Simulation summary

Within DFT-HSE06, monoclinic Al4SnS7 (Pc, No. 7) is found to have a calculated minimum direct band gap of 3.88 eV, a calculated band gap including spin-orbit coupling of 3.65 eV and a calculated smallest direct gap including spin–orbit coupling (SOC) of 3.85 eV.
Within r²SCAN+rVV10, monoclinic RbKAgSb (P21/m, No. 11) is found to have a mean atomic volume of 35.0 A^3/atom.
body-centered tetragonal NbO2 (I41/a, No. 88) was studied in r²SCANh, where its ΔHf equals -2.81 eV per atom. Measurements on it find a formation enthalpy of -799.3 kJ/mol (298 K).
Within DD-RSH-CAM with spin-orbit coupling, orthorhombic SrMg(TeO3)2 (Pnma, No. 62) is found to have a calculated DD-RSH-CAM direct–fundamental gap difference Eg,dir − Eg of 0.00 eV.
Within r²SCAN+U, MgAl2VO6 (P1) is found to have an effective density of states in the valence band at 300 K of 1.1e+21 cm⁻³, an E(VB) − E(VB−1) in the spin channel of the valence-band maximum of 1.35 eV and an energy offset to the valence-band maximum of the other spin channel of 1.38 eV.
Within r²SCAN+rVV10, CsNa2SbCl6 (R3) is found to have a mean atomic volume of 28.8 A^3/atom.
Within DD-RSH-CAM, Zr on La's site in Ba2LaTaO6 (P21/c) is found to have a (+1/0) donor level above the valence band of 5.90 eV and a donor ionization energy (+1/0) of 0.41 eV.
Within optB88-vdW, rhombohedral CaS2O6 (R3, No. 146) is found to have a lowest zone-center optical phonon frequency (negative if imaginary) of 94.98 1/cm.
Within DFT-HSE06, corundum-type Mg4Nb2O9 is found to have a mean atomic volume of 10.7 A^3/atom. In experiments on Mg4Nb2O9 (P-3c1), the volume is 10.79 Å³/atom (diffraction).
A Cl dopant on a Te site neighboring a Cl dopant on a Te site in cubic ZnTe was studied in DFT-r2SCAN (remark: the host may rearrange around Cl_Te–Cl_Te(-2); the host may rearrange around Cl_Te(-1)), where its E_bind (Cl_Te (q = -1) + Cl_Te (q = -1) -> (Cl_Te–Cl_Te) (q = -2), energy cost of separating the pair) equals 0.14 eV.
A Cl dopant on an O site in kyawthuite (BiSbO4) (site 8f at 0.19 0.46 0.68) was studied in r²SCAN with HSE06 band edges, where its number of unpaired spins in charge state +1 equals 0.00, its number of unpaired spins in charge state 0 equals 1 and its number of unpaired spins in charge state -1 equals 0.00.
Within PET-OMat-S (machine-learned potential), ScGe2SbS5 (Cm) is found to have a mean atomic volume of 23.6 A^3/atom.
Within DFT-r2SCAN, monoclinic Sr2CuAsN (P21/m, No. 11) is found to have an intensity reflection coefficient at 450 nm of 30 %, an intensity reflection coefficient at 550 nm of 31 %, an intensity reflection coefficient at 633 nm of 35 % and an intensity reflection coefficient at 650 nm of 35 %.
melt-quenched amorphous SiCN:H (43 at.% Si, 21 at.% C, 27 at.% N and 9 at.% H, mass density 2.429 g cm⁻³) was studied in r²SCAN+rVV10 (remark: a learned potential made the glass; this method failed its lab check; its conductivities tend to be low), where its Allen-Feldman thermal conductivity at 300 K equals 1.08 W/mK and its heat diffusivity at 300 K equals 0.585 mm²/s.
Within derived from VASP (r²SCAN) and from the RPA on formation and cohesion (on r²SCAN's orbitals), rhombohedral Hf6Al7 (R-3m, No. 166) is found to have an absolute deviation of the functional's formation energy E_f from the RPA value of 0.072 eV per atom.
Within r²SCAN+U, Ag2Mo2O7 (P-1) is found to have a total magnetic moment per atom of 0.00 μ_B/atom.